formula & symmetry & case & theory & volume [Å3/atom] & lab value \\
\hline
Bi2Mg2Sr & P-3m1, #164 & - & PET-OMAD-S (machine-learned potential) & 31.3 & - \\
Ga2CoF9 & C2/m, #12 & - & r2SCAN+U & 13.5 & - \\
ordered Mg0.5Zn0.5Te & P-4m2, #115 & -0.5% biaxial strain in the (001) plane & DFT-PBEsol & 30.5 & - \\
NbRuSi & F-43m & - & MACE-MPA-0 (machine-learned potential) & 17.7 & - \\
Mo3Ta2 & R-3m, #166 & - & BLYP & 17.3 & - \\
InBaO2Cl & P-6m2, #187 & - & r2SCANh & 23.0 & - \\
NaHF2 & Fdd2 & - & DFT-PBE & 14.7 & NaHF2 (R-3m): volume = 11.98 Å³/atom (diffraction) \\
ScTiN & R-3m & - & DFT-PBEsol & 13.7 & - \\
Al3ZnLiP4 & P-42m, #111 & - & r2SCANh & 18.8 & - \\
body-centered cubic sodium & - & at 8 GPa & DFT-PBEsol & 23.3 & Na (Im-3m) at ambient pressure: volume = 37.98 Å³/atom (78 K, diffraction) \\
ReGaSi & P4/nmm & - & r2SCAN+rVV10 & 13.5 & - \\
SiO2 (silica) & Cc, #9 & at 9 GPa & Vashishta (force field) & 11.4 & SiO2 (Cc) at ambient pressure: volume = 14.74 Å³/atom (diffraction) \\
LiRh2Sb & F-43m & - & DFT-r2SCAN & 15.0 & - \\
ordered BeSe0.625S0.375 & I-4m2, #119 & - & DFT-PBEsol & 15.9 & - \\
ThBeB2O6 & P21/c, #14 & no spin & DFT-r2SCAN & 9.6 & - \\
Li2CaGeO4 (lithium calcium germanate) & I-42m, #121 & +4.5% biaxial strain in the (001) plane & DFT-PBE & 11.8 & unstrained Li2CaGeO4 (I-42m): volume = 10.89 Å³/atom (diffraction) \\